Calculated properties

Q: What does BEEF-vdW give for otavite (cadmium(II) carbonate)?
A: The volume is 12.2 Å³/atom.
In experiments on CdCO3 (R-3c), the volume is 11.39 Å³/atom (diffraction).

Task: estimate the r²SCAN+rVV10 result for B1 C8 Rb1 (space group No. 6).
Answer: volume 13.8 Å³/atom